Simulation summary

Calculations on MgHfGa6 in P4/mmm with r²SCAN yield an energy above hull of 74 meV/atom, a cohesive energy of 3.33 eV/atom, a states at Fermi level of 0.35 per eV per atom, an unenhanced Sommerfeld coefficient of 6.64 mJ/(mol K²), a density of 7.58 g/cm³ and a formation energy with spin-orbit coupling of -0.191 eV/atom.
With r²SCAN, we obtain for AuLaZn3 in I4mm, No. 107 an energy above hull of 19 meV/atom, a cohesive energy of 2.85 eV/atom, a states at Fermi level of 0.71 per eV per atom, an unenhanced Sommerfeld coefficient of 8.35 mJ/(mol K²), a density of 8.81 g/cm³ and a formation energy with spin-orbit coupling of -0.509 eV/atom.
With r²SCAN, we obtain for Sc3Ru3AsP2 in P-62m an energy above hull of 53 meV/atom, a cohesive energy of 5.69 eV/atom, a states at Fermi level of 0.33 per eV per atom, an unenhanced Sommerfeld coefficient of 6.93 mJ/(mol K²) and a density of 6.91 g/cm³.
Calculations on Ag2Al2In in P4/mbm, No. 127 with r²SCAN yield an energy above hull of 111 meV/atom, a cohesive energy of 3.00 eV/atom, a states at Fermi level of 0.28 per eV per atom, an unenhanced Sommerfeld coefficient of 3.30 mJ/(mol K²) and a density of 6.76 g/cm³.
With r²SCAN, we obtain for Ga2TaZr3 in Fmm2, No. 42 an energy above hull of 56 meV/atom, a cohesive energy of 5.58 eV/atom, a states at Fermi level of 0.71 per eV per atom, an unenhanced Sommerfeld coefficient of 10.08 mJ/(mol K²), a density of 8.53 g/cm³ and a formation energy with spin-orbit coupling of -0.463 eV/atom.
With r²SCAN, we obtain for GePd2Sr in Pnma, No. 62 an energy above hull of 6 meV/atom, a cohesive energy of 4.20 eV/atom, a states at Fermi level of 0.39 per eV per atom, an unenhanced Sommerfeld coefficient of 3.72 mJ/(mol K²) and a density of 7.75 g/cm³.
Calculations on Pd2Pt7 in P-31m, No. 162 with r²SCAN yield an energy above hull of 9 meV/atom, a cohesive energy of 5.35 eV/atom, a states at Fermi level of 1.84 per eV per atom, an unenhanced Sommerfeld coefficient of 38.97 mJ/(mol K²), a density of 19.17 g/cm³ and a formation energy with spin-orbit coupling of -0.025 eV/atom.
Calculations on B6Ni21V2 in Fm-3m, No. 225 with r²SCAN yield an energy above hull of 6 meV/atom, a cohesive energy of 5.24 eV/atom, a states at Fermi level of 0.74 per eV per atom, an unenhanced Sommerfeld coefficient of 50.8 mJ/(mol K²) and a density of 8.40 g/cm³.
Calculations on PrGdOs2P2O2 in P4mm with r²SCAN (remark: 4f levels left out) yield an energy above hull of 1 meV/atom, a states at Fermi level of 0.19 per eV per atom, an unenhanced Sommerfeld coefficient of 3.52 mJ/(mol K²), a density of 9.66 g/cm³ and a net moment without the 4f moments of Pr of 0.00 μB per formula unit.
With r²SCAN, we obtain for CoCrN2 in R3m, No. 160 an energy above hull of 125 meV/atom, a cohesive energy of 4.76 eV/atom, a states at Fermi level of 0.44 per eV per atom, an unenhanced Sommerfeld coefficient of 4.16 mJ/(mol K²) and a density of 5.61 g/cm³.
Calculations on Mg4Y in I4/m, No. 87 with r²SCAN yield an energy above hull of 69 meV/atom, a cohesive energy of 2.21 eV/atom, a states at Fermi level of 0.54 per eV per atom, an unenhanced Sommerfeld coefficient of 6.40 mJ/(mol K²) and a density of 2.51 g/cm³.
Calculations on Mg5PdPt4 in P4/mmm, No. 123 with r²SCAN yield an energy above hull of 4 meV/atom, a cohesive energy of 4.41 eV/atom, a states at Fermi level of 0.19 per eV per atom, an unenhanced Sommerfeld coefficient of 4.6 mJ/(mol K²), a density of 10.82 g/cm³ and a formation energy with spin-orbit coupling of -0.842 eV/atom.
Calculations on Ba2BiO6Pt in Fm-3m, No. 225 with r²SCAN yield an energy above hull of 64 meV/atom, a cohesive energy of 4.71 eV/atom, a states at Fermi level of 0.55 per eV per atom, an unenhanced Sommerfeld coefficient of 12.9 mJ/(mol K²), a density of 8.57 g/cm³ and a formation energy with spin-orbit coupling of -1.770 eV/atom.
Calculations on Cu2NiTa in Pmmn, No. 59 with r²SCAN yield an energy above hull of 83 meV/atom, a cohesive energy of 5.16 eV/atom, a states at Fermi level of 0.51 per eV per atom, an unenhanced Sommerfeld coefficient of 4.84 mJ/(mol K²), a density of 11.98 g/cm³ and a formation energy with spin-orbit coupling of -0.063 eV/atom.
Calculations on CV2 in P-3m1, No. 164 with r²SCAN yield an energy above hull of 12 meV/atom, a cohesive energy of 6.21 eV/atom, a states at Fermi level of 0.35 per eV per atom, an unenhanced Sommerfeld coefficient of 2.49 mJ/(mol K²) and a density of 5.86 g/cm³. Experimentally, it has a density of 5.75 g/cm³ (Mo2C type, x-ray). Experimentally, VC0.5 (alloy, orthorhombic, Pbcn) has a Sommerfeld coefficient of 2.27 mJ/(mol K²).
With r²SCAN, we obtain for Fe3In16La4 in P4/mmm, No. 123 an energy above hull of 55 meV/atom, a cohesive energy of 3.33 eV/atom, a states at Fermi level of 0.41 per eV per atom, an unenhanced Sommerfeld coefficient of 22.3 mJ/(mol K²) and a density of 7.50 g/cm³.
With r²SCAN+U, we obtain for C4Mn3NaO12 in R32, No. 155 an energy above hull of 19 meV/atom, a states at Fermi level of 0.25 per eV per atom, an unenhanced Sommerfeld coefficient of 12.0 mJ/(mol K²) and a density of 3.32 g/cm³.
With r²SCAN, we obtain for AlPd6Zn5 in Immm, No. 71 an energy above hull of 4 meV/atom, a cohesive energy of 3.61 eV/atom, a states at Fermi level of 0.24 per eV per atom, an unenhanced Sommerfeld coefficient of 6.7 mJ/(mol K²) and a density of 9.84 g/cm³.
With r²SCAN, we obtain for Ba2PdRh3Sn4 in P-4m2, No. 115 an energy above hull of 31 meV/atom, a cohesive energy of 4.41 eV/atom, a states at Fermi level of 0.71 per eV per atom, an unenhanced Sommerfeld coefficient of 16.7 mJ/(mol K²), a density of 8.17 g/cm³ and a formation energy with spin-orbit coupling of -0.652 eV/atom.
Calculations on GeMn in P63/mmc, No. 194 with r²SCAN yield an energy above hull of 30 meV/atom, a cohesive energy of 3.68 eV/atom, a states at Fermi level of 0.27 per eV per atom, an unenhanced Sommerfeld coefficient of 1.26 mJ/(mol K²) and a density of 6.50 g/cm³. When GeMn (P213) is measured, the Sommerfeld coefficient is 16 mJ/(mol K²).
Calculations on Al3Ni3Sc2Zr in Amm2, No. 38 with r²SCAN yield an energy above hull of 3 meV/atom, a cohesive energy of 4.93 eV/atom, a states at Fermi level of 0.62 per eV per atom, an unenhanced Sommerfeld coefficient of 13.05 mJ/(mol K²) and a density of 5.14 g/cm³.
Calculations on LaBi2O6 in P-31m with r²SCAN yield an energy above hull of 111 meV/atom, a cohesive energy of 4.54 eV/atom, a states at Fermi level of 0.41 per eV per atom, an unenhanced Sommerfeld coefficient of 8.73 mJ/(mol K²), a density of 7.51 g/cm³ and a formation energy with spin-orbit coupling of -1.598 eV/atom.
Calculations on Ir3La2P4Ti in P-4m2, No. 115 with r²SCAN yield an energy above hull of 68 meV/atom, a cohesive energy of 5.96 eV/atom, a states at Fermi level of 0.25 per eV per atom, an unenhanced Sommerfeld coefficient of 5.8 mJ/(mol K²), a density of 9.71 g/cm³ and a formation energy with spin-orbit coupling of -1.206 eV/atom.
With r²SCAN, we obtain for Sb3SiTi5 in P63/mcm, No. 193 an energy above hull of 13 meV/atom, a cohesive energy of 4.62 eV/atom, a states at Fermi level of 0.50 per eV per atom, an unenhanced Sommerfeld coefficient of 10.62 mJ/(mol K²), a density of 6.61 g/cm³ and a formation energy with spin-orbit coupling of -0.645 eV/atom.